{"compound": "Gd2IrPb", "space_group": "P4/mmm, #123", "method": "DFT-r2SCAN", "DOS at EF [per eV per atom]": 0.47}
{"compound": "Ca5AgSn4", "space_group": "P4/mmm, #123", "method": "DFT-r2SCAN", "average Bader charge of Ca [e]": 1.32, "average Bader charge of Ag [e]": -1.24, "average Bader charge of Sn [e]": -1.35}
{"compound": "crystalline MoTaC2 electrode on ZrO2, with 4.5 O/nm² at the interface", "method": "r2SCAN with HSE06 band edges", "remark": "a learned potential made the glass; doubtful", "barrier height ΦBp [eV]": 3.932}
{"compound": "CaY2Mg5", "space_group": "I4/mmm, #139", "method": "DFT-r2SCAN", "Néel transition temperature [K]": 68, "mean-field ordering temperature [K]": 100, "paramagnetic Curie–Weiss temperature [K]": 93, "magnon band width [meV]": 222}
{"compound": "Ba5Ti2N6", "space_group": "P-1, #2", "method": "r2SCAN shifted to the HSE06 gap", "n(0)": 2.50, "optical dielectric constant": 6.26, "n(589 nm)": 2.71, "optical birefringence (λ → ∞)": 0.075, "birefringence at 589 nm": 0.091, "direct absorption onset at α = 1 μm⁻¹ [eV]": 2.61}
{"compound": "Ag2Au2SnPbO4", "space_group": "C2", "system": "+0.5% biaxial strain in the (001) plane", "method": "TASK", "theoretical lowest direct band-gap energy E_dir [eV]": 1.938}
{"compound": "IrNi12Ga3", "space_group": "P4/mmm, #123", "method": "SevenNet-0 (machine-learned potential)", "cell volume per atom [Å3/atom]": 11.5}
{"compound": "AgCuCdSiS4", "space_group": "I-4, #82", "method": "DFT-r2SCAN", "shortest Si–S bond length [angstrom]": 2.14, "shortest Cu–S bond length [angstrom]": 2.30, "shortest Ag–S bond length [angstrom]": 2.53, "shortest Cd–S bond length [angstrom]": 2.57}
{"compound": "ZrSi3C4", "space_group": "P-4m2, #115", "method": "mBEEF", "theoretical lowest direct band-gap energy E_dir [eV]": 1.267}
{"compound": "ScP2Se6", "space_group": "R3, #146", "method": "r2SCAN+rVV10", "scandium electric field gradient (Vzz) [×10²¹ V/m²]": -1.38, "scandium electric field gradient (EFG) asymmetry parameter": 0.00, "magnitude of e²qQ/h at the Sc site [MHz]": 7.33, "highest Sc NQR frequency [MHz]": 1.57}
{"compound": "Ti5NbC5", "space_group": "Cm, #8", "system": "spin-orbit: if heavy", "method": "linear response in r2SCAN", "λ": 0.28}
{"compound": "C4H7I2NSe2", "space_group": "Cc, #9", "method": "DFT-r2SCAN", "wavenumber of the lowest-lying optical phonon at the Brillouin zone centre (negative if imaginary) [1/cm]": 26.64, "orientationally averaged electronic relative permittivity εr,∞": 3.904, "direction-averaged n(0)": 1.976}
{"compound": "SrGa2Te4", "space_group": "Cccm", "system": "holes", "method": "HSE06 + spin-orbit coupling", "peak thermoelectric power factor per relaxation time at 300 K [×10¹⁰ W/(m K² s)]": 5.3, "peak thermoelectric power factor per relaxation time at 600 K [×10¹⁰ W/(m K² s)]": 16, "peak thermoelectric power factor per relaxation time at 900 K [×10¹⁰ W/(m K² s)]": 29}
{"compound": "orthorhombic-I ZrO2", "space_group": "Pbca, #61", "system": "for T = 300 K", "method": "DFT-r2SCAN", "lattice component of thermal conductivity (κl) [W m⁻¹ K⁻¹]": 11, "lattice contribution to thermal conductivity in the isotopically pure limit [W m⁻¹ K⁻¹]": 11, "lattice thermal conductivity including grain-boundary scattering (100 nm grains) [W m⁻¹ K⁻¹]": 7.0, "lattice thermal diffusivity [mm²/s]": 3.9, "isochoric heat capacity per unit volume [MJ/(m³ K)]": 2.77, "heat-capacity-weighted anharmonic linewidth-to-frequency ratio in percent": 1.7, "experimental value": "ZrO2 (phase not stated): thermal conductivity 2 W/(m K) (273 to 1473 K)"}
{"compound": "Ba2CaV2Si4O14", "space_group": "P1, #1", "method": "r2SCAN+U", "shortest Si–O bond length [angstrom]": 1.58, "shortest V–O bond length [angstrom]": 1.84, "shortest Ca–O bond length [angstrom]": 2.35, "shortest Ba–O bond length [angstrom]": 2.53}
{"compound": "Pt3GeSe5", "space_group": "Cm, #8", "method": "r2SCAN+rVV10", "ρ_calc [g/cm^3]": 9.72, "E_hull (compound itself excluded from the hull) [meV atom⁻¹]": 25, "cohesive energy per atom [eV per atom]": 4.47, "Fermi-level density of states [per eV per atom]": 0.13}
{"compound": "Pd4Au3Sn2(100) surface", "space_group": "C2/m, #12", "system": "8.4 Å slab", "method": "DFT-HSE06", "remark": "doubtful: it includes the strain energy of another functional's geometry", "surface formation energy [J/m^2]": 1.20}
{"compound": "Ni2CoGe", "space_group": "I4/mmm, #139", "method": "DFT-r2SCAN", "ΔEf [eV per atom]": -0.12}
{"compound": "Hf6MoSb2", "space_group": "P-62m, #189", "method": "DFT-r2SCAN", "incompressibility [GPa]": 124}
{"compound": "amorphous Ge26P14Si7Te53", "method": "r2SCAN+rVV10", "remark": "a learned potential made the glass; its conductivities tend to be high", "κ_min (Cahill-Pohl, 300 K) [W m⁻¹ K⁻¹]": 0.29, "high-T Cahill-Watson-Pohl minimum thermal conductivity [W m⁻¹ K⁻¹]": 0.30, "longitudinal sound velocity [km/s]": 2.52, "shear wave velocity [km/s]": 1.40}
{"compound": "MoPd7", "space_group": "I4/mmm, #139", "system": "-0.75% equibiaxial strain in (100)", "method": "DFT-r2SCAN", "cell volume per atom [Å3/atom]": 14.8}
{"compound": "Ni5O4(O2)", "space_group": "R-3m, #166", "method": "DFT-r2SCAN", "ΔEf [eV per atom]": -1.02}
{"compound": "PuSb2(001) surface", "space_group": "Cmce, #64", "system": "top layer Sb, then Pu", "method": "r2SCAN+rVV10", "directionally averaged tensile surface stress [N/m]": 1.2}
{"compound": "L21 Co2FeSi(211) surface", "method": "DFT-r2SCAN", "E_vac − EF [eV]": 4.31}
{"compound": "Ga4BiAs3", "space_group": "Amm2", "system": "electrons", "method": "HSE06 + spin-orbit coupling", "maximum power factor divided by relaxation time at 300 K with a Seebeck coefficient magnitude of at least 100 μV/K [×10¹⁰ W/(m K² s)]": 2.2, "maximum power factor divided by relaxation time at 600 K with a Seebeck coefficient magnitude of at least 100 μV/K [×10¹⁰ W/(m K² s)]": 4.8}
{"compound": "LaAlGe", "space_group": "I41md", "method": "DFT-r2SCAN", "vibrational free energy at 50 K [meV atom⁻¹]": 32, "vibrational free energy at 100 K [meV atom⁻¹]": 28, "vibrational free energy at 200 K [meV atom⁻¹]": 8, "vibrational free energy at 298 K [meV atom⁻¹]": -22, "vibrational free energy at 600 K [meV atom⁻¹]": -156, "vibrational free energy at 1000 K [meV atom⁻¹]": -394}
{"compound": "Cr2S3", "space_group": "R-3c, #167", "method": "DFT-r2SCAN", "Curie temperature [K]": 242, "mean-field ordering temperature [K]": 315, "paramagnetic Curie–Weiss temperature [K]": 315, "magnon band width [meV]": 98, "spin-wave stiffness [meV Å²]": 119, "Aex [pJ/m]": 3.3, "experimental value": "Cr2S3 (rhombohedral, R-3): Curie temperature 120 K; Cr2S3 (trigonal, R-3): Curie-Weiss temperature -585 K (Curie-Weiss fit above 300 K)"}
{"compound": "Rb3ScO3", "space_group": "C2/m", "method": "DFT-r2SCAN", "shortest Sc–O bond length [angstrom]": 1.95, "shortest Rb–O bond length [angstrom]": 2.68}
{"compound": "Cs2EuTa6Cl18", "space_group": "R-3, #148", "method": "r2SCAN+rVV10", "net magnetization [T]": 0.12}
{"compound": "C6H10O2S", "space_group": "Pnma", "method": "r2SCAN+rVV10", "cell volume per atom [Å3/atom]": 8.8, "experimental value": "volume 9.68 Å³/atom (291 K, diffraction)"}
{"compound": "Au3TaSSe3", "space_group": "R3m", "method": "TM", "theoretical lowest direct band-gap energy E_dir [eV]": 1.029}
{"compound": "VCo4", "space_group": "I4/m", "system": "double counting: fixed, bands: pbesol, kelvin: 600", "method": "PBEsol+DMFT at 600 K with a fixed double counting", "proportion of states on the magnetic ions at the poorer edge of the DMFT band gap, defined as 0 if the gap is absent or set by a broad band [%]": 0.00}